DFT results

| Formula | Space group | Case | Method | Remark | Result | measured |
|---|---|---|---|---|---|---|
| Hf2As | P4/nmm, #129 | - | DFT (PBEsol) | - | n at 589 nm 3.444; n at 193 nm 1.779; k (193 nm) 2.481 | - |
| C9H9N3O6RbS2V | P-1, #2 | - | r2SCAN+rVV10 | - | elastic tensor component C11 23.5 GPa; elastic tensor component C12 13.1 GPa; elastic tensor component C13 13.8 GPa; elastic tensor component C22 25.8 GPa; elastic tensor component C23 11.8 GPa; elastic tensor component C33 38.4 GPa | - |
| Zr2TiN | Immm, #71 | dilute solid solution of niobium | DFT (r2SCAN) | - | niobium heat of solution 0.54 eV; heat of solution of niobium at its solubility limit 0.54 eV; lattice volume change per dissolved niobium atom 1.8 Å^3 | - |
| Cs2BeCrS4 | Fddd | - | r2SCAN+rVV10 | - | maximum phonon frequency 563 cm-1; maximum longitudinal phonon frequency at the Gamma point 563 cm-1; phonon band centre 214 cm-1; θD (from mean phonon frequency) 410 K; largest phonon band gap 76 cm-1; zero-point energy (ZPE) 39.8 meV/atom | - |
| iron monoxide (FeO) | P63/mmc, #194 | collinear up-up-down state | PBEsol+SOC | - | average DOS within approximately ±0.4 eV of the Fermi level 1.033 states/eV per atom; largest single-site spin moment (m_max) 3.388 Bohr magnetons; magnitude of the largest atomic orbital magnetic moment 0.107 Bohr magnetons; energy referenced to the calculation started from parallel spins 88.43 meV per Fe atom | FeO (Fm-3m): ordered moment 4.03 μB (for Fe, for the composition Fe₀.₉₉O, at 8 K, by neutron diffraction, on a powder) |
| SrAg2Se2 | R-3m, #166 | - | DFT (r2SCAN) | - | in-plane electron effective mass m*ab 0.11 m₀; c-axis electron effective mass 0.14 m₀ | - |
| Sc6NiGa5 | Cmmm, #65 | - | DFT (r2SCAN) | - | elastic tensor component C11 170 GPa; elastic tensor component C12 22.0 GPa; elastic tensor component C13 76.2 GPa; elastic tensor component C22 169 GPa; elastic tensor component C23 72.9 GPa; elastic tensor component C33 115 GPa | - |
| Rb3LaPm2S6 | C2/m, #12 | - | r2SCAN+rVV10 | - | me* (DOS) 1.4 m₀; effective density of states for electrons at room temperature 4.1e+19 cm⁻³; energy distance from the lowest conduction band to the next 0.34 eV; hole eff. mass 1.1 m₀; valence band DOS mass 2.0 m₀; valence-band effective DOS at room temperature 7.3e+19 cm⁻³ | - |
| ordered Ge0.5Si0.5O2 | P3121, #152 | - | DFT (r2SCAN) | - | Fröhlich-model mass m* of valence-band holes 8.1 m₀; Fröhlich effective mass for electrons 0.49 m₀ | - |
| ZrTe5(010)/Al(110) | - | - | r2SCAN+rVV10 | - | work of separation per unit area 0.508 J m⁻²; minimum distance across the interface d_min 2.86 Å; work function difference (film minus the substrate) 0.339 eV | - |
| Sc2Ru2Al | Immm, #71 | - | DFT (r2SCAN) | - | partial DOS of Sc 3d states at EF per eV and Sc atom 0.38; partial DOS of Ru 4d states at EF per eV and Ru atom 0.83; partial DOS of Al 3p states at EF per eV and Al atom 0.26 | - |
| CdZn2S2Se | P3m1 | - | M11-L | - | computed band gap 1.43 eV | - |
| La2Si3O9 | P63/m, #176 | (10-11) surface, terminated by SiO over O | DFT (r2SCAN) | - | ESS − EV (filled surface states) 0.65 eV; isotropic surface stress f (tensile positive) -0.1 N/m | - |
| ScNi5 | P6/mmm, #191 | - | DFT (r2SCAN) | - | color coordinate L* 83; a* coordinate in CIELAB color space 0.00; b* coordinate in CIELAB colour space 3; C* value in CIELAB color space 3 | - |
| Sr2ScPt4Si3 | P-4m2, #115 | - | DFT (r2SCAN) | - | Bader volume averaged over Sr sites 17.1 Å^3; Bader volume averaged over Sc sites 11.1 Å^3; Bader volume averaged over Pt sites 25.6 Å^3; Bader volume averaged over Si sites 14.9 Å^3 | - |
| K5AuBi2 | R-3m, #166 | - | TASK | - | electron effective mass m* 0.25 m₀ | - |
| ZnSnSb2(110)/Ga4GeO8(001) | - | - | r2SCAN+rVV10 | - | work of separation per unit area 0.958 J m⁻²; minimum distance across the interface d_min 1.96 Å; potential step due to the interface dipole -1.28 eV | - |
| Ca2Cu3InGe4 | P-4m2, #115 | - | DFT (r2SCAN) | metallic, and in good metals electrons carry most of the heat | ratio of bulk to shear moduli (K/G) 2.09; longitudinal wave speed cL 4.64 km/s; S-wave velocity VS 2.51 km/s; mean acoustic wave velocity 2.80 km/s; Debye temperature (ΘD) 314 K; minimum lattice thermal conductivity κ_min 0.76 W/m·K | - |
| AuCl | I41/amd | Cl vacancy | r2SCAN+rVV10 with HSE06 band edges | - | (1+/0) defect level above the top of the valence band 0.15 eV; (1+/0) defect level below the bottom of the conduction band 2.00 eV; (0/1−) defect level above the top of the valence band 0.98 eV; (0/1−) defect level below the bottom of the conduction band 1.17 eV | - |
| B substituting for Si at the type-A NiSi2(111)/Si(111) interface | - | at a coverage of 1.95 × 10¹⁴ atoms cm⁻² | hybrid DFT (HSE06) | a lone dopant may differ; an idealized interface; the same calculation in r2SCAN failed its lab check | segregation energy relative to bulk silicon -0.37 eV; E_seg (relative to bulk NiSi2) -0.59 eV; partition energy ΔE_part (NiSi2 − Si) 0.22 eV | - |
| brownmillerite Sr2In2O5 | Ima2 | +1% uniaxial strain along [001] | DFT (PBEsol) | - | lowest zone-centre optic mode frequency (negative when imaginary) 69.88 cm-1 | - |
| Sc4CO3 | Pm-3m, #221 | - | DFT (r2SCAN) | - | compression modulus 189 GPa | - |
| Ag2CdSnSeS3 | Cm | N on S's site, site 2a at 0.86 0 0.72, in the growth that favours it most | r2SCAN+rVV10 with HSE06 band edges | - | charge-state +1 formation energy (EF at the VB maximum) 4.09 eV; charge-state 0 formation energy (EF at the VB maximum) 3.37 eV; charge-state -1 formation energy (EF at the VB maximum) 4.12 eV | - |
| Ca4Bi2O | I4/mmm | electrons | HSE06 with spin–orbit coupling | - | (PF/τ)_max (300 K, abs(S) ≥ 100 μV/K) 2.6 ×10¹⁰ W/(m K² s); (PF/τ)_max (600 K, abs(S) ≥ 100 μV/K) 8.1 ×10¹⁰ W/(m K² s); (PF/τ)_max (900 K, abs(S) ≥ 100 μV/K) 32 ×10¹⁰ W/(m K² s) | - |